Calculated properties

CrIr (space group Pnma, no. 62); r²SCAN; cell volume per atom 14 Å3/atom
HfTaP (space group Pnma, no. 62); r²SCAN; cell volume per atom 17 Å3/atom
Cu2ZnSiTe4 (space group I-4); r2SCAN+rVV10; cell volume per atom 26 Å3/atom
BaNiIrSi$_{2}$ (space group I$\bar{4}$m2, no. 119); r²SCAN; cell volume per atom 20 Å3/atom
Ba$_{3}$ScTi$_{2}$O$_{9}$ (space group P$\bar{3}$m1, no. 164); r²SCAN; cell volume per atom 13 Å3/atom
Ca$_{4}$NiZn (space group C2/c, no. 15); r²SCAN; cell volume per atom 29 Å3/atom
Mg$_{2}$SiO$_{4}$ (dimagnesium silicate) (space group Cmc2$_{1}$, no. 36), -1.2% biaxial strain parallel to (001); MS0; cell volume per atom 9 Å3/atom; vs measured: unstrained Mg2SiO4 (Pnma): volume = 10.37 Å³/atom (diffraction)
Y5RuIn4 (space group P4/mmm); r²SCAN; cell volume per atom 25 Å3/atom
Ga$_{3}$BP$_{4}$ (space group Amm2, no. 38); GFN1-xTB (tight binding); cell volume per atom 20 Å3/atom
CaZr2Ir2 (space group I4/mmm); r²SCAN; cell volume per atom 22 Å3/atom
ordered Rb₀.₂₅K₀.₅Na₀.₂₅Br (space group P2/m, monoclinic); rev-vdW-DF2; cell volume per atom 35 Å3/atom
CdMg$_{4}$S$_{2}$Se$_{3}$ (space group Imm2, no. 44); r²SCAN; cell volume per atom 25 Å3/atom
KScTeS (space group R3m, no. 160); r2SCAN+rVV10; cell volume per atom 27 Å3/atom
K$_{2}$BaMnV$_{2}$O$_{8}$ (space group P$\bar{3}$m1, no. 164); MACE-MPA-0 (machine-learned potential); cell volume per atom 16 Å3/atom; vs measured: volume = 15.02 Å³/atom (293 K, diffraction)
GaAl3As4 (space group I-42m); r²SCAN; cell volume per atom 23 Å3/atom
ferroelectric sodium nitrite; Hartree-Fock; cell volume per atom 14 Å3/atom; vs measured: volume = 13.83 Å³/atom (diffraction)